## BaMgAu2Ga in I-4m2, #119
r2SCAN results
wavelength of the reflectance dip: 470 nm
reflectance at the dip: 45 %

## HfZrO4 in P-4m2, #115
r2SCAN results
net spin moment: 0.00 μ_B/atom

## SnSe in I4/mmm, #139, fixed PbSe cell
HSE12 results
calculated minimum vertical band gap: 1.482 eV
median of the energy distribution of optical transitions: 2.944 eV
lab value: unstrained SnSe (orthorhombic layered Pmcn, Pnma): smallest direct gap 1.05 eV (300 K, polarised white-light reflection/transmission)

## ZnSnSbAs in R3m, #160, temperature: 600 K
r2SCAN+rVV10 results
median MFP of heat-carrying phonons: 52 nm
median phonon group velocity (heat-carrying modes): 1.9 km s⁻¹
median lifetime of heat-carrying phonons: 32 ps

## EuPdSb in Pnma, #62
r2SCAN results
normalized volume derivative of the magnetic moment, (V/M)(dM/dV): 0.03
hydrostatic bulk modulus: 74.3 GPa

## Bi14Mo5O36 in C2, #5, O self-interstitial, under the most favorable growth conditions for the defect
r2SCAN with HSE06 band edges results
remark: further charges may be stable
ΔHf (EF = E_VBM + Eg/2): 0.99 eV

## CrWO4 in P21/c
r2SCAN+U results
effective density of states for holes at T = 300 K: 2.1e+20 cm⁻³
energy offset ΔE to the next same-spin valence band: 0.00 eV
ΔE to VB top of opposite spin: 1.57 eV

## Ca4SnO6 in R-3c
HSE06 results
cell volume per atom: 13.5 A^3/atom

## HoPd2Ge2 in I4/mmm, #139
r2SCAN results
C_abs/V of a small sphere in water (400–700 nm): 24 μm²/μm³
C_abs/V of a small sphere in water (700–1350 nm): 6.4 μm²/μm³

## CsZnIn2Cl5 in I4/mcm
r2SCAN+rVV10 results
E_hull: 9 meV/atom
atomisation energy per atom: 3.07 eV/atom
calculated density: 3.90 g/cc

## TiNi2Cu in Pmmn, #59
r2SCAN results
real part of the relative permittivity at 633 nm: 3.0
imaginary part of the dielectric constant at a wavelength of 633 nm: 31

## Hf3Si in I4/mmm, #139
r2SCAN results
heat of formation: -0.27 eV/atom

## Sr2InGe in Amm2, #38
r2SCAN results
remark: metallic, and in good metals electrons carry most of the heat
bulk-to-shear modulus ratio: 1.32
speed of longitudinal sound waves: 3.96 km s⁻¹
transverse speed of sound: 2.43 km s⁻¹
Debye-averaged speed of sound: 2.68 km s⁻¹
TD: 250 K
minimum lattice thermal conductivity: 0.48 W m⁻¹ K⁻¹

## K2PdH4 in I4/mmm
r2SCAN results
calculated density: 2.42 g/cc
energy relative to competing phases: -34 meV/atom
atomisation energy per atom: 2.52 eV/atom

## LaYNiRh in Amm2, #38
r2SCAN results
elastic constant C44: 25.4 GPa
elastic constant C55: 39.7 GPa
elastic constant C66: 23.8 GPa

## BaTi2F10 in C2/c, #15, H interstitial
r2SCAN with HSE06 band edges results
PL band width W(300 K) for hole capture by the 0 state: 0.58 eV

## ScMg3Zn8 in P3m1
r2SCAN results
Drude plasma energy ħΩ_p: 4.32 eV
root mean square (RMS) electron velocity on the Fermi surface: 6.19 ×10⁵ m/s
ρ·λ: 17.1 ×10⁻¹⁶ Ω m²
minimum plasma frequency: 3.97 eV
ωp,max: 4.49 eV
ρ0λ along the best axis: 16.2 ×10⁻¹⁶ Ω m²

## CoFCl in P21/m, #11, sheet, 1L
r2SCAN+rVV10 results
heat of formation: -1.58 eV/atom

## TiGeSi2O8 in Pm
GW (G0W0 from r2SCAN) results
calculated minimum vertical band gap: 3.560 eV

## BaCaBeSb2 in Cmc21, #36
PBEsol results
remark: without LO-TO splitting
highest phonon wavenumber at q = 0 (without LO–TO splitting): 366 cm-1

## Ba6TeSe3S2 in C2/m, #12
r2SCAN with spin–orbit coupling results
electrical conductivity per relaxation time σ/τ of the undoped material in its most conductive direction at 900 K: 5.2e-05 ×10¹⁸ per Ω m s
σ/τ (no doping, second principal direction, T = 900 K): 4.6e-05 ×10¹⁸ per Ω m s
electrical conductivity divided by relaxation time (undoped, third-best conducting axis, 900 K): 3.2e-05 ×10¹⁸ per Ω m s

## Cu2ZnI3Cl in Cm
r2SCAN results
heat of formation: -0.62 eV/atom

## CsMgInF6 in Imma
r2SCAN results
average atomic basin volume of cesium from Bader analysis: 38.9 Å3
average atomic basin volume of magnesium from Bader analysis: 4.4 Å3
average atomic basin volume of indium from Bader analysis: 11.1 Å3
average atomic basin volume of fluorine from Bader analysis: 15.9 Å3

## orthorhombic BiGaO3(100)/tetragonal Zr3GeO8(001) junction
r2SCAN+rVV10 with HSE06 band edges results
valence band lineup (film measured from the substrate): 0.726 eV
conduction band lineup (film measured from the substrate): -2.05 eV

## C2H5NS in P21/c
r2SCAN+rVV10 shifted to the HSE06 gap results
E_onset (direct absorption, α = 1/μm): 3.93 eV
calculated absorption onset relative to the band gap: 0.15 eV
E_onset (direct absorption, α = 10/μm): 4.47 eV
α_direct at λ = 589 nm: 0.00 per μm
ideal solar cell efficiency for a 0.5 μm thick absorber with direct absorption only: 0.1 %

## Sr2Pt3Zn4Sn in P-4m2, #115
r2SCAN results
intensity reflection coefficient at 450 nm: 56 %
intensity reflection coefficient at 550 nm: 62 %
intensity reflection coefficient at 633 nm: 61 %
intensity reflection coefficient at 650 nm: 60 %

## Rb3LaY2S6 in C2/m, #12
r2SCAN+rVV10 results
Y–S nearest-neighbor distance: 2.78 Å
La–S nearest-neighbor distance: 2.89 Å
Rb–S nearest-neighbor distance: 3.26 Å

## 2H-CuGaO2 in P63/mmc, #194
WC results
calculated band gap: 0.89 eV
lab value: CuGaO2 (delafossite): optical gap 3.6 eV (direct absorption edge)

## ScIn3S6 in I41/amd, #141
r2SCAN+rVV10 results
calculated density: 4.13 g/cc
energy relative to competing phases: 26 meV/atom
atomisation energy per atom: 4.17 eV/atom

## TiV2MoO6 in R3, #146
r2SCAN results
Néel temperature TN: 568 K
mean-field critical temperature: 1290 K
Curie–Weiss temperature: -1010 K
magnon band width: 298 meV

## RbYS2 in R-3m, Rb vacancy, in the growth that favours it most
r2SCAN+rVV10 with HSE06 band edges results
ΔHf (EF = E_VBM + Eg/2): -0.04 eV

## KCu4AsS4 in P21, #4, antisite Cu on the As sublattice, under the most favorable growth conditions for the defect
r2SCAN with HSE06 band edges results
defect formation energy of the -2 charge state for EF at the valence band edge: 3.56 eV
defect formation energy of the -3 charge state for EF at the valence band edge: 5.84 eV
defect formation energy of the -4 charge state for EF at the valence band edge: 7.78 eV